Simulation summary

According to r2SCAN, monoclinic LiBO$_{2}$ has a calculated band gap of 6.2 eV. In the lab, it shows an optical gap of 7.56 eV (vacuum-UV transmission cutoff).
According to PBE, B1 HfN(001) (4.5 Å thick film) has a surface energy of 1.5 J/m2.
According to PBEsol, antifluorite Mg$_{2}$Pb has a lattice constant a of 6.828 Å, a density of 5.337 g/cm³, a mean distance to the nearest neighbour of 2.957 Å and a mean distance from Pb to its 8 nearest neighbours of 2.957 Å. Experimentally, Mg2Pb (Fm-3m) has a = 6.86 Å and a density of 5.1 g/cm³ (antifluorite).
At the anisotropic Eliashberg theory in PBEsol level, ZrNb$_{2}$ in No. 139 shows a superconducting temperature by anisotropic Eliashberg theory of 16.2 K. In experiments on ZrNb2 (Im-3m), the superconducting temperature is 10.8 K.